First-principles data

r2SCAN predicts that Al7Rh5Sc6 [P63/mcm, no. 193] has a volume of 16.6 Å³ per atom. revPBE+D3 gives D03 Fe3Ga [Fm-3m] a volume of 11.5 Å³ per atom. When Fe3Ga (Pm-3m) is measured, the volume is 12.45 Å³/atom (diffraction). r2SCAN gives ZnPd3Mg4 [R-3m, no. 166] a volume of 16.1 Å³ per atom. rMS-RPBEl predicts that InPd2Zn [Fm-3m, no. 225] has a volume of 15.8 Å³ per atom. r2SCAN gives PtRuNiTa [Pmmm, no. 47] a volume of 14.1 Å³ per atom. PBEsol gives Sn4PbSe5 [I4/m, no. 87] a volume of 26.8 Å³ per atom. PET-OMat-S (machine-learned potential) gives manganese tetraboride [Pnnm, no. 58] (+1% biaxial strain in the (100) plane) a volume of 7.3 Å³ per atom. When unstrained MnB4 (C2/m) is measured, the volume is 7.33 Å³/atom (diffraction). r2SCAN predicts that ZnCu2I4 [P-42m, no. 111] has a volume of 31.2 Å³ per atom. r2SCAN predicts that Mn5S6 [C2/m, no. 12] has a volume of 17.8 Å³ per atom. r2SCAN+D4 gives cotunnite-type tin dichloride [Pnma, no. 62] a volume of 26.9 Å³ per atom. As measured, it has a volume of 26.49 Å³/atom (diffraction). r2SCAN predicts that scheelite SrWO4 [I41/a] (-0.75% uniaxial strain along [110]) has a volume of 14.6 Å³ per atom. PBEsol gives Pb2FeTiO6 [Fm-3m, no. 225] (remark: doubtful) a volume of 11.4 Å³ per atom.